Task: estimate the r2SCAN with independent particles and HSE06's gap, where absorption reaches 1 per μm result for rock salt AgBr [Fm-3m] (at the r²SCAN equilibrium geometry) (remark: by direct transitions alone, 1.74 eV above the indirect gap).
Answer: calculated optical band gap energy 3.77 eV
Measurements on it find a band gap of 2.68 eV (NaCl structure, indirect, at low temperature).

Q: What does r2SCAN+rVV10 with independent particles and HSE06's gap, where absorption reaches 1 per μm give for rock-salt CaTe [Fm-3m] (on the r2SCAN+rVV10 structure) (remark: by direct transitions alone, 1.22 eV above the indirect gap)?
A: The calculated optical band gap energy is 3.51 eV.
As measured, CaTe (Fm-3m) has an optical gap of 4.1 eV.

Q: What does G0W0 and the Bethe-Salpeter equation, for the lowest exciton, which may be dark or indirect give for Pd(IO3)2 [Pbca] (lattice parameters and atomic positions from r2SCAN+rVV10) (remark: estimated for the indirect exciton, with the direct one at 1.76 eV)?
A: The calculated optical band gap energy is 1.64 eV.